## tetragonal Ta$_4$Ir$_5$Sb$_5$ (I$\bar{4}$, tetragonal)
DFT (r2SCAN) results
remark: without LO-TO splitting
top optical phonon: 220 cm-1

## Ru2AlSi (Fm-3m)
PET-OMat-S (machine-learned potential) results
remark: without LO-TO splitting
top optical phonon: 340 cm-1

## AgIrCl2F4 (C2/m)
DFT (r2SCAN) results
remark: without LO-TO splitting
top optical phonon: 592 cm-1

## pyrochlore Hg$_2$Nb$_2$O$_7$
r2SCANh results
remark: without LO-TO splitting
top optical phonon: 891 cm-1

## Hg5SSeTe3 (R3m), -2% uniaxial strain along [0001]
DFT (PBEsol) results
remark: without LO-TO splitting
top optical phonon: 243 cm-1

## hexagonal Rb$_3$OI (P6$_3$/mmc, hexagonal)
r2SCAN+rVV10 results
remark: without LO-TO splitting
top optical phonon: 320 cm-1

## MgSn2 (R-3m)
vdW-DF2 results
remark: without LO-TO splitting
top optical phonon: 190 cm-1

## rhombohedral Sr$_6$CdSn(BO$_3$)$_6$ (R$\bar{3}$, rhombohedral)
r2SCANh results
remark: without LO-TO splitting
top optical phonon: 1354 cm-1

## tetragonal Ti$_5$Co (P4/mmm, tetragonal)
DFT (PBEsol) results
remark: without LO-TO splitting
top optical phonon: 297 cm-1

## trigonal GaAl$_3$As$_3$Sb (P3m1, trigonal), -2.4% biaxial strain in the (0001) plane
DFT (r2SCAN) results
remark: without LO-TO splitting
top optical phonon: 391 cm-1

## orthorhombic RuAl$_2$ (Pnma, orthorhombic)
PET-OMAD-S (machine-learned potential) results
remark: without LO-TO splitting
top optical phonon: 431 cm-1

## orthorhombic BeSiP$_2$ (Pca2$_1$, orthorhombic)
DFT (r2SCAN) results
remark: without LO-TO splitting
top optical phonon: 600 cm-1

## orthorhombic Nb$_3$MoRu$_2$ (Cmmm, orthorhombic), -0.75% biaxial strain in the (001) plane
DFT (r2SCAN) results
remark: without LO-TO splitting
top optical phonon: 260 cm-1

## trigonal WNb$_2$S$_2$Se$_4$ (P3m1, trigonal)
rVV10 results
remark: without LO-TO splitting
top optical phonon: 360 cm-1

## rhombohedral MgCu$_3$S$_2$Se$_2$ (R3m, rhombohedral)
MACE-MPA-0 (machine-learned potential) results
remark: without LO-TO splitting
top optical phonon: 329 cm-1

## tetragonal AlAs (P4$_2$/mnm, tetragonal)
hybrid DFT (HSE06) results
remark: without LO-TO splitting
top optical phonon: 382 cm-1
measured: AlAs (zinc blende, F-43m): highest zone-centre phonon = 363 cm⁻¹ (Raman)